Ba2YFe3O8 (P4/mmm); PBEsol (remark: doubtful); atomic volume: 12 Å³/atom
CsTl3Cd6Te8 (P-3m1), (10-10) surface; r²SCAN+rVV10; E_surf: 0.3 J/m²
AlY₂ (P6₃/mmc); r2SCAN; atomic volume: 27 Å³/atom
Pt₇Co (Fm-3m), (001) in-plane biaxial strain of +1%; HSE06 (remark: doubtful); N(E) within ~0.2 eV of E_F: 0.513 states/eV per atom; strain energy per atom: 2.548 meV per atom; average in-plane stress (tensile positive): 2.670 GPa
Ni₉GeSb₂ (P4/mmm), -2% [001] uniaxial strain; PET-OMat-S (machine-learned potential); strain energy per atom: 2.260 meV per atom; uniaxial stress (+ tensile, − compressive): -2.906 GPa
Y₁₅CaO₂₄ (C2); HSE06; max abs(m) in O atomic spheres: 0.14 Bohr magnetons
GaIn₂F₅ (I4mm); r²SCAN+rVV10; hole effective mass in the ab plane: 1.3 mₑ; effective hole mass along the crystallographic c axis: 2.1 mₑ
orthorhombic ZrSi(010)/cubic NiO(100); r²SCAN+rVV10 (remark: this method failed a lab check: work of separation); work of separation (WoS): 1.48 J/m²
Li2BeTiO4 (I-4); r2SCAN; average electron effective mass: 19.00 mₑ
V2AlN (P63/mmc); PBEsol; ρ: 5.20 g cm⁻³; decomposition energy (negative if stable): 3 meV per atom; DOS at E_F: 0.61 per eV per atom
Pd₉Fe₂Hf (P4/mmm); r²SCAN + SOC; local orbital moment on Fe for spin quantisation along the c axis: 0.060 Bohr magnetons
TiTeF₈ (Pbca); r²SCAN+rVV10; calculated band gap: 4.4 eV
CdCaBaSb₂ (Cmc2₁); r²SCAN+rVV10; convex hull distance ΔE_hull: 0.0 meV per atom; E_coh per atom: 3.34 eV per atom; ρ: 5.40 g cm⁻³; formation energy with SOC: -1.069 eV per atom
Pt₄NiCa₂Ge₃ (P-4m2); r2SCAN; colour parameter L*: 79; a* value: 3; colour coordinate b*: 7; CIE 1976 a,b chroma: 7
tetragonal KAlF₄(001)/cubic ZnAl₂S₄(100); r²SCAN+rVV10; work of separation (WoS): 0.160 J/m²; minimum interfacial distance: 3.05 Å; potential step due to the interface dipole: -0.482 eV
MgY₂Ge₂ (P4/mbm); HSE06 + SOC; Seebeck coefficient S_a of the undoped material at room temperature: 5 uV/K; Seebeck coefficient S_a of the undoped material at 600 K: 11 uV/K; Seebeck coefficient S_a of the undoped material at 900 K: 17 uV/K; intrinsic Seebeck coefficient along the c axis at room temperature: -3 uV/K; intrinsic Seebeck coefficient along the c axis at 600 K: -5 uV/K; intrinsic Seebeck coefficient along the c axis at 900 K: -7 uV/K
Co₂SrF₆ (P-31m), 300 K; r²SCAN+U; lattice thermal conductivity (κ_l) along [100]: 3.9 W/mK; lattice thermal conductivity κ_l in the b direction: 3.9 W/mK; c-axis phonon thermal conductivity k_ph: 3.1 W/mK
SnGa₃Ag₄Ca₂ (P-4m2); r2SCAN; C_abs/V of a small sphere in water (400–700 nm): 28 μm²/μm³; C_abs/V of a small sphere in water (700–1350 nm): 3.6 μm²/μm³
layered perovskite IrSr₂O₄; r2SCAN (remark: may be too low, without LO-TO splitting); high-frequency edge of the phonon DOS: 702 1/cm
Cu₃Zr₄ (I4/mmm); PET-OMAD-S (machine-learned potential); Hill shear modulus: 40.76 GPa; polycrystalline Young's modulus (Hill): 108.9 GPa; elastic tensor component C11: 145.0 GPa; elastic tensor component C12: 86.26 GPa; elastic tensor component C13: 97.71 GPa; elastic tensor component C33: 142.8 GPa
MgCa₇ (I4/mmm); r2SCAN (remark: metallic, and in good metals electrons carry most of the heat); B/G: 1.94; v_l: 4.50 km s⁻¹; S-wave velocity V_S: 2.49 km s⁻¹; average speed of sound: 2.77 km s⁻¹; Debye temperature: 242 K; minimum lattice thermal conductivity κ_min: 0.45 W/mK
NiRhTe4 (P2/m); r²SCAN+rVV10; ρλ along the worst axis: 34.7 ×10⁻¹⁶ Ω m²
Mn4P6ON12 (I-43m), at 300 K; r2SCAN; cubic-to-harmonic force ratio in percent at classical thermal displacements: 11; percent 4-phonon contribution to τ⁻¹ of heat-carrying phonons: 4
pyrite-type PtN₂; GW (G₀W₀@r²SCAN); calculated minimum direct energy gap: 2.57 eV; quasiparticle renormalization factor Z at the VBM: 0.78; quasi-particle pole strength at the conduction band bottom: 0.77; calculated E_g^SOC: 2.19 eV; calculated smallest same-k valence-to-conduction gap with SOC: 2.56 eV
Pd₂Ni₆LaCaB₂ (P6/mmm); r2SCAN; elastic stiffness C11: 242 GPa; elastic stiffness C12: 111 GPa; elastic stiffness C13: 91.7 GPa; elastic stiffness C33: 280 GPa; elastic stiffness C44: 57.3 GPa
AlCuMn₂ (P4mm); r2SCAN; real part of the dielectric constant at a wavelength of 633 nm: 1.8; imaginary relative permittivity (2nk) at 633 nm: 18
Nb₂TaN₃ (Imm2); r2SCAN; calculated band gap: 0.6 eV
Na2Pb3CeSe6 (C2/m); r²SCAN+rVV10; avg. Bader vol. (Na): 9.6 Å3; avg. Bader vol. (Pb): 25.5 Å3; avg. Bader vol. (Ce): 19.9 Å3; avg. Bader vol. (Se): 35.6 Å3
TiCa₄N₄ (P-1), cobalt substitutional on titanium, growth conditions giving the lowest defect formation energy; r²SCAN with HSE06 band edges; formation energy at the VBM for charge state +3: -0.02 eV; formation energy at the VBM for charge state +2: -0.05 eV; formation energy at the VBM for charge state +1: 0.35 eV; formation energy at the VBM for charge state 0: 1.42 eV; formation energy at the VBM for charge state -1: 3.13 eV; formation energy at the VBM for charge state -2: 5.51 eV
Ag2CdSiS4 (Pc), temperature: 300, grain: 20; Boltzmann equation in r²SCAN; isotropic average of the lattice thermal conductivity tensor at room temperature (Boltzmann transport, r2SCAN meta-GGA): 0.50 W/mK; κ_lat along the lowest-conductivity axis (T = 300 K, BTE, r²SCAN): 0.47 W/mK; r2SCAN Boltzmann-transport lattice thermal conductivity anisotropy (highest/lowest direction) at room temperature: 1.16; average phonon broadening relative to mode frequency at room temperature from the BTE with the r2SCAN functional: 5.91 %; coherence fraction κ_C/(κ_P + κ_C) at room temperature from r2SCAN BTE calculations: 29.31 %; average lattice thermal conductivity at room temperature for a grain size of 20 nm (r2SCAN): 0.327 W/mK
hexagonal VSi₂; r2SCAN; atomic volume: 12 Å³/atom; vs measured: volume 12.82 Å³/atom (diffraction)
Ga₀.₁₂₅In₀.₈₇₅P/InP heterojunction, pseudomorphic on InP(001); HSE06 + SOC; conduction band offset E_c(InP) − E_c(Ga0.125In0.875P): -0.008 eV; valence band offset E_v(Ga0.125In0.875P) − E_v(InP): 0.047 eV; calculated band gap E_g of Ga0.125In0.875P: 1.345 eV; calculated band gap E_g of InP: 1.384 eV